Computed values

- MnNiSi (P-62m): DFT-r2SCAN saturation magnetization 1.05 T, spin polarization of the density of states at the Fermi level -16 %; vs observed: MnNiSi (Pnma): net moment 0.873 μB/atom
- KGaSi (P6_3/mmc): rSCAN mh* (harmonic average over directions) 0.166 m₀
- Th3AuC (Cmcm): DFT-r2SCAN plasma frequency ωp 3.41 eV, rms Fermi velocity ⟨v_F²⟩^(1/2) 3.87 ×10⁵ m/s, ρ·λ 17.2 ×10⁻¹⁶ Ω m², lowest free-carrier plasma energy 2.99 eV, max. plasma freq. 3.92 eV, ρ0λ along the best axis 12.7 ×10⁻¹⁶ Ω m²
- Pt7Ge (Fm-3m), -2% [110] uniaxial strain: DFT-r2SCAN average volume per atom 15 Å3/atom
- Hf2MnCo3 (P6_3/mmc): PET-OMat-S (machine-learned potential) (remark: not the ground state) average volume per atom 14 Å3/atom
- monoclinic WO3 (P21/c), F on O's site, site 4e at 0.02 0.24 0.74, in the growth that favours it most: r²SCAN with HSE06 band edges (remark: further charges may be stable) energy of defect formation with the Fermi level at the gap centre -1.39 eV
- Bi3PtO7 (C222_1): DFT-r2SCAN ρ × λ (worst axis) 81.9 ×10⁻¹⁶ Ω m²
- YZnGe (P6_3/mmc), mobile holes (h⁺): HSE06+SOC Seebeck coefficient at 900 K and a carrier concentration of 1e+18 cm⁻³ -18 μV K⁻¹, Seebeck coefficient at 900 K and a carrier concentration of 1e+19 cm⁻³ -18 μV K⁻¹, Seebeck coefficient at 900 K and a carrier concentration of 1e+20 cm⁻³ -18 μV K⁻¹, Seebeck coefficient at 900 K and a carrier concentration of 1e+21 cm⁻³ -19 μV K⁻¹
- LiNi(CO3)(SO4) (P2_1): r²SCAN+U antiferromagnetic-to-paramagnetic transition temperature 18 K, magnetic transition temperature (MFA) 46 K, Weiss temperature θW -17 K, bandwidth of the spin-wave dispersion 31 meV
- Zr4VZn3 (P4/mmm): DFT-r2SCAN Fermi-level density of states 0.30 per eV per atom
- GeH6C2P2O6 (P63): r²SCAN+rVV10 interlayer slip barrier per unit area 0.15 meV/Å^2, interlayer sliding barrier (at the harder gap if there are two) 0.15 meV/Å^2
- Ni3AuInBi (P3m1): DFT-PBEsol elastic modulus C33 217.9 GPa, elastic modulus C44 22.53 GPa, isotropic Poisson ratio (VRH) 0.398, longitudinal wave velocity of the polycrystalline aggregate 3.797 km/s, aggregate shear-wave velocity VS 1.565 km/s, Debye temperature (elastic) 212.5 K
- TlYP2Se6 (P2_1): r²SCAN+rVV10 shifted to the HSE06 gap index of refraction for b-polarized light (589 nm) 3.04, refractive index for 589 nm light polarised at an angle of 15° to the a-axis 3.04, principal refractive index at 589 nm (axis inclined 16° to c) 3.13
- Ni5Al (Cmmm), -1.5% [001] uniaxial strain: DFT-r2SCAN wavenumber of the lowest-lying optical phonon at the Brillouin zone centre (negative if imaginary) 183.2 cm-1
- Pb4S2SeTe (I-42m): SCAN average electron effective mass 0.40 m₀
- Ca3La3YS8 (R-3m): r²SCAN+rVV10 average volume per atom 25 Å3/atom
- Pd3PtSe8 (R-3m): r²SCAN+rVV10 formation energy from the elements -0.3 eV/atom
- Ca3Ag5 (P-62m): DFT-r2SCAN PDOS(EF) of calcium 3d orbitals per eV per atom of Ca 0.34, PDOS(EF) of silver 4d orbitals per eV per atom of Ag 0.025
- (11-2)-oriented CaScHf3N5 surface (C2/m): DFT-r2SCAN electron work function 1.8 eV
- Cs2InAs (Amm2): r²SCAN+rVV10 hole effective mass along b 1.1 m₀, hole mass along the a-axis 2.0 m₀, hole effective mass along the c axis 7.0 m₀
- LN-type zinc metastannate, substitutional Cr on the Sn site, in the growth regime where the defect forms most readily: r²SCAN with HSE06 band edges formation energy (charge +2, Fermi level at VBM) -1.65 eV, formation energy (charge -1, Fermi level at VBM) 3.17 eV
- Sr2CaOsO6 (P21/c): DFT-r2SCAN antiferromagnetic-to-paramagnetic transition temperature 77 K, magnetic transition temperature (MFA) 106 K, Weiss temperature θW 62 K, bandwidth of the spin-wave dispersion 49 meV, maximum magnon velocity 10 km/s, lowest magnon velocity 4.1 km/s
- RbAgH2 (I-42d): DFT-HSE06 computed smallest valence-to-conduction band separation at the same k-point 3.72 eV, computed fundamental gap including spin–orbit effects 3.35 eV
- Ta3Ga (P4/mmm): DFT-HSE06 wavenumber of the lowest-lying optical phonon at the Brillouin zone centre (negative if imaginary) 114.1 cm-1
- PbPtN (P4_2/mmc): DFT (LDA) incompressibility 114 GPa
- Pm-3m SrTiO3(100) on P4/nmm WO3(001): r²SCAN+rVV10 shortest interatomic distance across the interface 2.74 Å
- K4CePu3S8 (R-3m): r²SCAN+rVV10 number of 3p electrons per potassium atom in filled states 6.0, occupied K 3p band center relative to the valence band maximum -14.53 eV, number of 5d electrons per cerium atom in filled states 1.7, number of 4f electrons per cerium atom in filled states 1.2, occupied Ce 4f band center relative to the valence band maximum -0.31 eV, number of 6d electrons per plutonium atom in filled states 2.0
- Nb2WMo (Pmmm): WC N(E) within ~0.2 eV of EF 0.646 states/eV per atom, mean Fermi velocity ⟨vF⟩ 7.059 10⁵ m/s
- Rb2Ba3Cu2Sb2S10 (C2/m), at 300 K: r²SCAN+rVV10 lattice thermal conductivity along the a axis within a single 100 nm grain 0.52 W m⁻¹ K⁻¹, phonon thermal conductivity in the b direction inside one 100 nm grain 0.59 W m⁻¹ K⁻¹, κL ∥ c (within one 100 nm grain) 0.51 W m⁻¹ K⁻¹
- Pd6Pt3Al (P2_1/m): DFT-r2SCAN Fermi-level density of states 1.07 per eV per atom
- Ni2PtSi (P4/mmm): DFT-r2SCAN Fermi-level DOS including spin-orbit effects 0.38 per eV per atom, atomisation energy per atom including spin-orbit effects 5.17 eV/atom
- BiMgVO5 (P2_1/c), substitutional N on the O site, reduced coordinates (0.3, 0.57, 0.83), position 4e: DD-RSH-CAM (remark: further charges may be stable) charge-state transition level (+2/0) referenced to the VBM 1.94 eV, charge-state transition level (+2/0) under the CBM 3.70 eV, charge-state transition level (0/-1) referenced to the VBM 2.58 eV, charge-state transition level (0/-1) under the CBM 3.06 eV